Computed values

Compound & Symmetry & System & Functional & Result & lab value \\
\hline
ZnO & F-43m & +2% biaxial strain in the (001) plane, other dimensions held & PBE0@PBE & theoretical band-gap energy 3.05 eV & unstrained ZnO (zinc blende, F-43m): band gap = 3.27 eV \\
rock-salt BaSe & - & at 4 GPa & PET-OMat-S (machine-learned potential) & volume 34.1 A^3/atom & BaSe (Fm-3m) at ambient pressure: volume = 35.94 Å³/atom (diffraction) \\